the (10-11) SrCoRuO<sub>6</sub> surface in #149 (half a plane of O termination above 2 O and Ru, from the bulk band edges) was studied in r2SCAN+U, where its surface electron affinity (EA) equals 6.35 eV.
Sc<sub>2</sub>Ti<sub>2</sub>C<sub>3</sub> in #12 was studied in r2SCAN, where its calculated VBM–CBM gap equals 0.00 eV.
Pb2CdO2Br2 in C2/m (at 300 K) was studied in r2SCAN+rVV10, where its median heat-carrier MFP equals 19 nm, its median group velocity v<sub>g</sub> of the heat carriers equals 1.5 km s⁻¹ and its median phonon lifetime (heat-carrying modes) equals 12 ps.
AlB2-type vanadium diboride was studied in LAK, where its average volume per atom equals 7.9 Å³/atom. In experiments on it, the volume is 7.93 Å³/atom (295 K, diffraction).
Within HSE06, CaAg<sub>3</sub>F<sub>12</sub> in #167 is found to have a calculated band gap in one spin channel of 4.14 eV.
A (10-11)-oriented surface of nickel germanide (NiGe) in #194 (half a plane of Ni termination above Ge) was studied in r2SCAN, where its isotropic surface stress f (tensile positive) equals -0.7 N/m.
Within r2SCAN, Fe<sub>4</sub>ZnAl in #63 is found to have an avg. Bader vol. (Fe) of 13.1 Å3, an avg. Bader vol. (Zn) of 13.5 Å3 and an avg. Bader vol. (Al) of 8.1 Å3.
Within r2SCAN, Hf<sub>2</sub>ZrPb in #63 is found to have a mass density of 12.14 g/cm3, an energy relative to competing phases of 95 meV per atom, a cohesive energy of 5.43 eV per atom and a N(E<sub>F</sub>) of 0.58 per eV per atom.
CeO<sub>2</sub> (110) (Fm-3m) covered by Bi<sub>2</sub>S<sub>3</sub> (100) (Pnma) was studied in r2SCAN+rVV10 with HSE06 band edges, where its hole barrier from Bi<sub>2</sub>S<sub>3</sub> into CeO<sub>2</sub> equals 1.28 eV.
Within r2SCAN, Cu2AuGa in I-4m2 is found to have a ρλ figure of merit along the worst transport axis of 8.32 ×10⁻¹⁶ Ω m².
Within r2SCAN+rVV10, amorphous 47.6ZrO<sub>2</sub>-15.2Al<sub>2</sub>O<sub>3</sub>-30.5HfO<sub>2</sub>-6.7Y<sub>2</sub>O<sub>3</sub> (mol%) (remark: a learned potential made the glass) is found to have a ρ of 6.150 g/cm3, a tensile modulus of 149.241 GPa, a mean number of nearest neighbours around a cation of 6.153, a mean bond length ⟨d⟩ of 2.095 Å and a formation energy per atom of -3.604 eV per atom.
Os(0001) on IrSi(011) (MnP structure) was studied in r2SCAN+rVV10, where its W<sub>sep</sub> equals 4.16 J/m^2, its W<sub>ad</sub> (capped at 2γ_metal) equals 4.16 J/m^2, its wetting angle equals 82 ° and its interfacial distance equals 1.91 Å.